DFT results

r²SCAN predicts that Cu2Sb2Sr in C2/m has an energy above hull of 7 meV/atom, a cohesive energy of 3.43 eV/atom, a states at Fermi level of 0.15 per eV per atom, an unenhanced Sommerfeld coefficient of 1.85 mJ/(mol K²), a density of 6.70 g/cm³ and a formation energy with spin-orbit coupling of -0.494 eV/atom. Measurements on Cu2Sb2Sr (P4/nmm) find a Sommerfeld coefficient of 3.9 mJ/(mol K²) (below 3.5 K, by relaxation calorimetry, on a single crystal).